DFT results

I5In2Tl3 (#12) was studied in hybrid DFT (HSE06), where its volume equals 44 Å³ per atom. F8K6Sr (#148) was studied in PET-MAD-S 1.6 (machine-learned potential), where its volume equals 19 Å³ per atom. Nb4Ag (I4/m) was studied in DFT (PBEsol), where its volume equals 18 Å³ per atom. Ca3P2 (P-3m1) was studied in DFT (r2SCAN), where its volume equals 27 Å³ per atom. Within DFT (r2SCAN), KSnH (P21/m) is found to have a volume of 28 Å³ per atom. Within r2SCAN+rVV10, vanadium(V) oxide (V2O5) (#12) (no spin) is found to have a volume of 12 Å³ per atom. As measured, V2O5 (C2/m) has a volume of 12.42 Å³/atom (diffraction). Ta3SbS8 (P63mc) was studied in DFT (r2SCAN), where its volume equals 23 Å³ per atom. Within r2SCAN+rVV10, Al2GeTe4 (#82) is found to have a volume of 33 Å³ per atom.